Calculated properties

* Nb₂MoRu [Fm3̄m]: r²SCAN atomic volume 16.2 Å³/atom
* In₂AsN [P2₁]: r2SCAN+rVV10 atomic volume 21.4 Å³/atom
* Hf₂Ni₂Al [P4/mbm]: r²SCAN atomic volume 15.8 Å³/atom
* Mg₃Zn₃S₂Se₄ [P3m1]: PET-MAD-S 1.6 (machine-learned potential) atomic volume 23.3 Å³/atom
* Y₆AuP₂Se₃ [C2/m]: r²SCAN atomic volume 24.0 Å³/atom
* Cu₂ZnI₄ [P4̄2m]: HSE06 atomic volume 31.4 Å³/atom
* MgV₃O₆ [P1]: r2SCAN+U atomic volume 11.2 Å³/atom
* Dy₂Ni₂In [Cmmm]: r²SCAN atomic volume 20.0 Å³/atom
* Sc6SiGeC2 [Fm-3m]: LDA atomic volume 16.4 Å³/atom
* Mg₃IrPd₂ [P4/mmm]: r²SCAN atomic volume 15.3 Å³/atom
* KCuTiSe₂S [P2₁/m]: r²SCAN atomic volume 22.2 Å³/atom
* Cs₂SrCaI₆ [Fm3̄m]: r2SCAN+rVV10 atomic volume 48.4 Å³/atom
* Ba₂ZnV₂O₈ [P2₁/c]: revPBE+D3 atomic volume 15.3 Å³/atom [experiment: volume = 15.12 Å³/atom (diffraction)]
* Ti3CuIn [C2/m]: r²SCAN atomic volume 17.0 Å³/atom
* rock-salt CaO, -1% equibiaxial strain in (110): BLYP+D3 atomic volume 13.6 Å³/atom [experiment: unstrained CaO (Fm-3m): volume = 13.94 Å³/atom (298 K, diffraction)]
* Sr4Ni3As [Pmm2]: r2SCAN+rVV10 atomic volume 25.9 Å³/atom